First-principles data

Crystal; Symmetry; Method; Result; observed
LiPdGa2; Fm-3m, no. 225; r²SCAN; magnetic moment per atom 0.0 μB/atom; -
Sr2PdO3; Immm, no. 71; GGA-PBEsol; V/N 15 Å^3/atom; volume 15.10 Å³/atom (diffraction)